Computed values

- tetragonal In₃AgP₂Se₂ (P4̄m2, no. 115), electrons: r2SCAN + spin-orbit coupling (remark: The undoped crystal's own electrons and holes change the coefficient by 10 μV/K or more up to 10¹⁸ per cm³ at 900 K, and the second set's often at heavier doping and lower temperature too. Those values hang on the gap, and on giving electrons and holes the same relaxation time. r2SCAN usually makes a gap too narrow. HSE06 gives these bands a gap of 0.92 eV) Seebeck coefficient at 900 K (doping 1e+18 per cm³) -202 μV/K, Seebeck coefficient at 900 K (doping 1e+19 per cm³) -150 μV/K
- CoCO3 (R-3c): optB88-vdW bulk modulus 127 GPa; vs lab value: bulk modulus = 125 GPa (calcite structure, powder, 300 K, high-pressure energy-dispersive XRD)
- monoclinic Fe₅HfP₃ (P2₁/m, no. 11): DFT (r2SCAN) volume 11.9 Å³ per atom
- rhombohedral BaMg₂As₂O₈ (R3̄, no. 148): DFT (r2SCAN) electron mass (in the ab plane) 0.44 m_e, electron mass (along c) 0.51 m_e
- Ca2TiNbO6 (P21/m): r2SCAN+U highest phonon frequency 796 cm-1, mean phonon frequency 339 cm-1, Debye temperature of the mean phonon frequency 650 K, widest phonon gap 62 cm-1, zero point energy 63.0 meV/atom, isochoric specific heat at 298 K 0.620 J/(g K)
- rhombohedral LuTlTe₂ (R3̄m, no. 166): HSE06 + spin-orbit coupling undoped conductivity over relaxation time (a, 600 K) 0.0034 ×10¹⁸ per Ω m s, undoped conductivity over relaxation time (a, 900 K) 0.075 ×10¹⁸ per Ω m s, undoped conductivity over relaxation time (c, 600 K) 0.0038 ×10¹⁸ per Ω m s, undoped conductivity over relaxation time (c, 900 K) 0.084 ×10¹⁸ per Ω m s
- trigonal ordered Cs₀.₅Rb₀.₅CdP (P3̄m1, no. 164), Ge_P center, 1 in 8: hybrid DFT (HSE06) calculated widest gap near the Fermi level 0.403 eV, calculated gap between filled and empty levels 0.000 eV
- tetragonal AlPtCa (P4/nmm, no. 129): DFT (LDA) formation energy -0.95 eV per atom
- monoclinic AuAgSb₄ (P2/m, no. 10): r2SCAN+rVV10 electrons per atom (filled shells, Ag 4d) 9.8, band centre from the Fermi level (filled shells, Ag 4d) -5.03 eV, electrons per atom (filled shells, Au 5d) 9.6, band centre from the Fermi level (filled shells, Au 5d) -4.85 eV, electrons per atom (filled shells, Sb 5s) 1.8, band centre from the Fermi level (filled shells, Sb 5s) -9.18 eV
- GdF3 (Pnma): DFT (r2SCAN) vibrational free energy (50 K) 47 meV/atom, vibrational free energy (100 K) 45 meV/atom, vibrational free energy (200 K) 33 meV/atom, vibrational free energy (298 K) 12 meV/atom, vibrational free energy (600 K) -92 meV/atom, vibrational free energy (1000 K) -289 meV/atom
- orthorhombic ordered SrMg₀.₅Zn₁.₅ (Imm2, no. 44): DFT (r2SCAN) permittivity at 633 nm (ε1) -10, permittivity at 633 nm (ε2) 7.8
- tetragonal CuNa₄KO₂Se (P4/mmm, no. 123), +3% uniaxial strain along [001]: N12 energy relative to the unstrained cell 3.211 meV/atom, uniaxial stress, positive in tension 1.661 GPa
- monoclinic PtS₂Cl₂ (C2/m, no. 12): r2SCAN+rVV10 exfoliation energy 18.2 meV/Å², exfoliation energy 57 meV/atom, layer ionisation energy 7.07 eV
- monoclinic V₂RbCs₃O₇ (C2/m, no. 12): hybrid DFT (HSE06) calculated least direct gap 5.19 eV, calculated band gap with spin-orbit coupling 5.08 eV
- zircon-type VLuO₄, vanadium-on-Lu antisite: hybrid DFT (HSE06) transition level above valence band (+2/+1) 0.85 eV, transition level below conduction band (+2/+1) 3.63 eV, transition level above valence band (+1/0) 1.82 eV, transition level below conduction band (+1/0) 2.66 eV, transition level above valence band (0/-1) 4.01 eV, transition level below conduction band (0/-1) 0.47 eV
- tetragonal TiCu₂AgS₄ (I4̄2m, no. 121): DFT (r2SCAN) colour CIELAB (L*) 63, colour CIELAB (a*) 6, colour CIELAB (b*) -9, colour CIELAB (C*) 11
- trigonal Cr₂MgBaO₈ (P3̄m1, no. 164): DFT (r2SCAN) electrons per atom (filled shells, Ba 5p) 5.9, band centre from the valence band top (filled shells, Ba 5p) -10.32 eV, electrons per atom (filled shells, Cr 3d) 3.9, band centre from the valence band top (filled shells, Cr 3d) -3.79 eV, electrons per atom (filled shells, O 2p) 4.8, band centre from the valence band top (filled shells, O 2p) -2.23 eV
- amorphous Si56Na28B16 oxide: DFT (r2SCAN) (remark: a learned potential made the glass) static dielectric constant 5.029
- cubic ordered MnRuRhSi₀.₇₅Ge₀.₂₅ (P4̄3m, no. 215): DFT-PBEsol volume 12.8 Å³ per atom
- triclinic C₁₈H₂₄N₁₀O₁₂Zn (P1̄, no. 2): r2SCAN+rVV10 field gradient Vzz (Zn) -2.94 ×10²¹ V/m², field gradient's asymmetry (Zn) 0.31, quadrupole coupling size (Zn) 8.67 MHz, highest NQR line (Zn) 2.55 MHz
- CaZnHf2O6 (Imm2): DFT (r2SCAN) formation energy -3.19 eV per atom
- amorphous Si₂₂.₃Sc₉Y₇.₈O₄₃.₃N₁₇.₇: a learned potential density 3.491 g/cm³, number density 78.937 atoms/nm³, mean coordination of the cations 4.925
- HfNb3Mo2Ge4 (Amm2): DFT-PBEsol calculated band gap 0.00 eV
- cubic IrCrTi₂ (Fm3̄m, no. 225), vanadium on the Cr site, 25% V: r2SCAN+rVV10 density of states within about 0.4 eV of the Fermi level 0.642 states/eV per atom, spin polarisation near the Fermi level -73.92 %, net spin moment of the cell 4.541 μB, largest spin moment on one atom 1.977 μB
- rhombohedral Cd₄NaAs₃ (R3̄m, no. 166): DFT (r2SCAN) mean Bader basin volume (Na) 10.0 Å³, mean Bader basin volume (Cd) 22.7 Å³, mean Bader basin volume (As) 31.9 Å³
- Li3InN2 (Ia-3): DFT (r2SCAN) energy above hull 0.0 meV/atom, cohesive energy 3.23 eV/atom, density 4.23 g/cm³
- monoclinic Zn₃Cu₂Ca₄ (C2/m, no. 12): DFT (r2SCAN) bulk modulus 38 GPa
- AlPSSe3 (P1): PET-OMAD-S (machine-learned potential) formation energy -0.41 eV per atom
- monoclinic CeNa₃I₄Br₂ (C2, no. 5): hybrid DFT (HSE06) calculated least direct gap 4.32 eV
- Zr5Al (P-6m2): DFT (r2SCAN) calculated band gap 0.00 eV
- Sr-gehlenite (Al₂Sr₂SiO₇) (P4̄2₁m, no. 113), (102) surface plane: DFT (r2SCAN) surface energy 1.23 J/m²
- rhombohedral Co₁₅Mg₂La₂ (R3̄m, no. 166): r2SCAN + spin-orbit coupling spin magnetisation 1.07 T